* B2 YZn: PBE longitudinal acoustic velocity (polycrystalline average) 4.359 km s⁻¹, aggregate shear-wave velocity V$_{S}$ 2.448 km s⁻¹, Debye temperature Θ$_{D}$ from the average sound velocity 286.2 K; vs observed: Debye temperature 306.8 K (single crystal, from elastic constants, single-crystal elastic constants)
* K2NaScF6 (space group Fm-3m), on the lattice of K2NaAlF6: CHGNet 0.3.0 (machine-learned potential) longitudinal acoustic velocity (polycrystalline average) 6.295 km s⁻¹, aggregate shear-wave velocity V$_{S}$ 3.203 km s⁻¹, Debye temperature Θ$_{D}$ from the average sound velocity 442.9 K
* ordered Zr$_{0.75}$Ti$_{0.25}$N (space group Pm$\bar{3}$m): PBEsol longitudinal acoustic velocity (polycrystalline average) 8.431 km s⁻¹, aggregate shear-wave velocity V$_{S}$ 4.885 km s⁻¹, Debye temperature Θ$_{D}$ from the average sound velocity 719.5 K
* ScAuGe (space group F$\bar{4}$3m): PET-OMAD-S (machine-learned potential) longitudinal acoustic velocity (polycrystalline average) 4.283 km s⁻¹, aggregate shear-wave velocity V$_{S}$ 2.107 km s⁻¹, Debye temperature Θ$_{D}$ from the average sound velocity 260.3 K